Simulation summary

When K2Sr2Pt (#164) is calculated with r2SCAN, the net moment is 0.0 μB per atom.

When Mg3CuO4 (#8) is calculated with LDA, the density of states within about 0.4 eV of the Fermi level is 0.235 states/eV per atom.

We ran r2SCAN on Nd2Ti3O9 (#62) and found that its energy of formation is -3.5 eV per atom.

We ran PET-OMAD-S (machine-learned potential) on ordered In0.5Ga0.5P (#156) and found that its elastic constant C44 is 29.53 GPa, its Poisson's ratio (Hill average) is 0.286, its Vickers hardness (empirical estimate) is 5.216 GPa, its longitudinal speed of sound in a polycrystal is 5.066 km/s, its transverse speed of sound in a polycrystal is 2.771 km/s and its elastic Debye temperature is 324.7 K.

We ran r2SCAN+U on CaMnTeO6 (#182) and found that its energy of formation is -2.0 eV per atom.

When molybdomenite (lead(II) selenite) is calculated with vdW-DF3-opt2, the density is 7.00 g/cm³ and the energy above competing phases is -58 meV/atom. In the lab, it shows a density of 7 g/cm³ (monoclinic, 298 K).

We ran PET-MAD-S 1.6+D3(BJ) (machine-learned potential) on a sheet of BiSbTe3 (P21/m) (2 layers) and found that its cleavage energy is 0.3 J/m².

When Na2TlAlS4 (#82) is calculated with HSE06, the theoretical band gap is 3.0 eV.

When rocksalt yttrium monosulphide (#225) is calculated with BLYP, the density of states within about 0.2 eV of the Fermi level is 0.493 states/eV per atom, the mean Fermi velocity is 8.247 10⁵ m/s, the Drude plasma energy (mean over directions) is 6.418 eV and the resistivity times mean free path, ρλ (mean over directions) is 10.38 10⁻¹⁶ Ω m².

We ran PBEsol on rhombohedral lanthanum aluminium oxide (#167) (+0.75% uniaxial strain parallel to [11-20]) and found that its lowest optical phonon at the zone centre (negative if imaginary) is 46.89 cm⁻¹.

When KTeF7 (Cmcm) is calculated with HSE06, the theoretical band gap is 5.5 eV.

When NbMoGe4 (P4/mmm) is calculated with PBEsol, the density of states within about 0.2 eV of the Fermi level is 0.319 states/eV per atom, the shear modulus (Hill average) is 132.5 GPa, the Young's modulus (Hill average) is 314.5 GPa, the elastic constant C11 is 275.9 GPa, the elastic constant C12 is 132.0 GPa and the elastic constant C13 is 85.46 GPa.

When NaLi2PtH3 (P4/mmm) is calculated with r2SCAN, the volume is 11 Å³ per atom.

We ran MACE-MPA-0 (machine-learned potential) on PdNi7Si8 (Pm) (+1% biaxial strain in the (010) plane) and found that its energy relative to the unstrained cell is 1.008 meV/atom and its mean in-plane stress, positive in tension is 1.309 GPa.

We ran r2SCAN on Li5Be4N3 (#166) and found that its theoretical band gap is 0.0 eV.

We ran GFN1-xTB (tight binding) on InAl2P2As (#156) and found that its volume is 23 Å³ per atom.

When Pd3InBiSe2 (#166) is calculated with PBE, the theoretical band gap is 0.0 eV.

We ran PBEsol on ω-Zr (P6/mmm) (remark: without LO-TO splitting) and found that its top optical phonon is 148 cm⁻¹.

When a freestanding sheet of aluminium nitride is calculated with HSE06, the electron affinity is 2.1 eV.

When Li2FeS2 (P21/m) is calculated with r2SCAN, the volume is 16 Å³ per atom.

We ran r2SCAN on SrGe2B2O8 (#62) and found that its mean electron mass is 0.54 electron masses.

When PbTiOF4 (#5) is calculated with r2SCAN+rVV10, the density is 6.34 g/cm³, the energy above competing phases is 73 meV/atom and the cohesive energy is 5.20 eV/atom.

We ran PBE on the (11-20) surface plane of ordered PbTe0.5S0.5 (#166) (d_slab = 6.7 Å) and found that its mean distance to the nearest neighbour is 2.968 Å, its distance between the film's outermost nuclei is 4.749 Å and its shortest distance between two atoms is 2.849 Å.

When Sr3PbTe4 (#221) is calculated with WC, the hole mass (harmonic mean over directions) is 0.384 m_e.

We ran r2SCAN on Gd2PbGe2 (#127) and found that its theoretical band gap is 0.0 eV.

When Bi2CdO4 (#12) is calculated with HSE06, the theoretical band gap is 3.2 eV.

When La2MgCoO6 (#148) is calculated with r2SCAN+U, the largest atomic moment is 0.97 μB, the magnetisation is 0.00 T and the lead of parallel spins over the best other order is -1 meV per magnetic atom.

When Na2CrO4 (P-3m1) is calculated with r2SCAN, the energy of formation is -2.0 eV per atom. Experiment gives Na2CrO4 (Cmcm) a formation enthalpy of -1342.2 kJ/mol (298 K).

We ran r2SCAN on Fe7Pd (#229) and found that its energy of formation is 0.0 eV per atom.

We ran PBEsol with the coupling to phonons on RhHg2 (#225) and found that its Sommerfeld coefficient γ is 3.88 mJ/(mol K²).

We ran PBEsol on TiMoN (I-4m2) and found that its resistivity at 300 K is 51 μΩ cm.

We ran PBE on La5Sn3Br (P63/mcm) and found that its volume is 32 Å³ per atom. Experimentally, it has a volume of 30.97 Å³/atom (diffraction).